Within PBEsol, scheelite-type ScVO4 [I41/a] (+1.5% biaxial strain in the (001) plane) (remark: without LO-TO splitting) is found to have a highest zone-center phonon of 808 cm-1. As measured, unstrained ScVO4 (I41/a) has a highest zone-centre phonon of 826.1 cm⁻¹ (powder, Raman).